{"formula": "tetragonal In3AlP4 (indium aluminum phosphide)", "sg": "I-42m, no. 121", "xc": "G0W0@HSE06", "smallest direct quasiparticle gap from G0W0 on top of HSE06 [eV]": 2.29, "Eg^dir − Eg (HSE06+G0W0) [eV]": 0.00, "experimental value": "In3AlP4 (alloy, P63mc): band gap = 2.05 eV (nanostructure, 300 K, cathodoluminescence)"}